First-principles data

When CdYSn2 (space group #123) is calculated with SCAN, the DOS within ~0.2 eV of E_F is 0.391 states/eV per atom and the average Fermi velocity is 8.117 10⁵ m/s.
When vanadium on the Al site in cubic aluminium nitride (space group #216) (at the defect's most favorable μ limit) is calculated with r²SCAN with HSE06 band edges, the formation energy at the VBM for charge state +2 is -3.01 eV, the formation energy at the VBM for charge state 0 is 1.79 eV and the formation energy at the VBM for charge state -1 is 6.57 eV.
We ran LDA on Pb2HgS2Br2 (space group #12) (remark: doubtful: it relaxed to a cell whose proportions differ from the given one's by over 8%) and found that its average volume per atom is 28.0 Å³ per atom.
We ran HSE06 + spin-orbit coupling on Nb3Sb2Te5 (space group #217) and found that its thermoelectric power of the undoped crystal at 600 K is -80 uV/K and its thermoelectric power of the undoped crystal at 900 K is 99 uV/K.
When GePSe (space group #52) is calculated with HSE06+D3, the calculated direct gap E_g^dir is 2.15 eV, the D_calc is 4.46 g/cm3 and the decomposition energy (negative if stable) is 19 meV per atom.
When Mg2Pt3O8 (space group #166) is calculated with r2SCAN, the average net Bader charge per Mg atom is 1.77 e, the average net Bader charge per Pt atom is 1.59 e and the average net Bader charge per O atom is -1.04 e.
We ran r2SCAN on SrPdIn2Sn (space group I4mm) and found that its real part ε_1 of the complex permittivity for 633 nm light is -0.19 and its absorptive part ε_2 of the complex permittivity for 633 nm light is 30.
When Pb4La4Th5O20 (space group #63) is calculated with HSE06, the calculated electronic band gap is 2.81 eV.
We ran r2SCAN on Tl3RuBr2F6 (space group #12) and found that its average Bader volume per Tl atom is 32.4 Å3, its average Bader volume per Ru atom is 9.6 Å3, its average Bader volume per Br atom is 38.9 Å3 and its average Bader volume per F atom is 16.9 Å3.
We ran r2SCAN on Ba2Au2In (space group #65) and found that its perceptual lightness L* is 70, its CIE 1976 a* coordinate is 5, its b* (CIELAB color) is -9 and its C* value in CIELAB color space is 11.
When AgMn4O8 (space group #8) is calculated with HSE06, the calculated electronic band gap is 1.97 eV.
We ran HSE06 on Rb3FeS3 (space group #14) and found that its calculated electronic band gap is 2.89 eV.
When HfZr3Mo2Si4 (space group #38) (-2% (001) biaxial strain) is calculated with r2SCAN, the unit-cell parameter a is 3.710 Å, the length of lattice vector b is 9.289 Å, the length of lattice vector c is 9.594 Å, the D_calc is 7.597 g/cm3, the mean nearest-neighbor separation is 2.531 Å and the minimum first-shell distance around Si is 2.354 Å.
When BiTeCl (space group P63mc) is calculated with r²SCAN+D3, the calculated direct gap E_g^dir is 1.56 eV. Experiment gives it a band gap of 0.77 eV (an absorption edge that doping may raise slightly, at 5 K, by infrared transmission, on thin flakes).
We ran r²SCAN+rVV10 on a-As25Sb14Se61 (remark: a learned potential made the glass) and found that its c_v (harmonic, 500 K) is 0.292 kJ/(kg K) and its c_v (harmonic, 600 K) is 0.294 kJ/(kg K).
When Cs3Sr2UTe6 (space group C2/m) is calculated with r²SCAN+rVV10, the mean phonon frequency is 83 1/cm, the Θ_D from the first moment of the phonon DOS is 159 K, the largest gap in the vibrational density of states (VDOS) is 6 1/cm, the zero-point energy is 15.4 meV per atom and the mass-specific isochoric heat capacity at 298 K is 0.187 kJ/(kg K).
When holes in SrNb2O6 (space group Pbam) is calculated with HSE06 + spin-orbit coupling, the Seebeck coefficient (1e+18 cm⁻³ doping, 300 K) is 673 uV/K, the Seebeck coefficient (1e+19 cm⁻³ doping, 300 K) is 476 uV/K, the Seebeck coefficient (1e+20 cm⁻³ doping, 300 K) is 285 uV/K and the Seebeck coefficient (1e+21 cm⁻³ doping, 300 K) is 115 uV/K.
We ran r2SCAN on Ag2ScAlO4 (space group #164) and found that its energy above the ground-state hull is 67 meV per atom, its cohesive energy per atom is 5.36 eV atom⁻¹ and its D_calc is 5.90 g/cm3.
We ran r2SCAN on Sr2Zn5Ga (space group Cmcm) and found that its optical reflectivity R at 450 nm is 53 %, its optical reflectivity R at 550 nm is 67 %, its optical reflectivity R at 633 nm is 66 % and its optical reflectivity R at 650 nm is 66 %.
We ran r²SCAN shifted to the HSE06 gap + spin-orbit coupling on δ-rubidium lead triiodide and found that its calculated offset of the absorption onset above the band gap is 0.06 eV, its E_onset (direct absorption, α = 10/μm) is 2.92 eV, its absorption coefficient at 589 nm from direct transitions is 0.00 per μm and its limiting efficiency of a 0.5-micrometre-thick solar cell based on the direct absorption spectrum is 12.0 %.
When C17H16Br2N2 (space group #4) is calculated with r²SCAN+rVV10, the calculated electronic band gap is 3.42 eV.
We ran r2SCAN on Ti2VGa2 (space group #127) and found that its magnetic moment is 0.00 μ_B/atom.
When C14 ScFe2 (space group P63/mmc) is calculated with optB88-vdW, the magnetic moment is 0.84 μ_B/atom. Experimentally, it has a net moment of 0.773 μB/atom (at 4 K, from magnetisation isotherms, on a powder).
We ran r2SCAN on Ca4Tm9H4O8F15 (space group P63mc) and found that its shear modulus G is 59 GPa and its tensile modulus is 152 GPa.